{"compound": "BeCa2F6", "space_group": "No. 15", "method": "an estimate of Ce³⁺'s light (PBEsol ΔSCF and a learned potential's force constants)", "predicted Stokes shift ΔS of the Ce³⁺ activator [eV]": 0.54, "predicted full width at half maximum of each of the two Ce³⁺ emission sub-bands at 300 K [meV]": 289}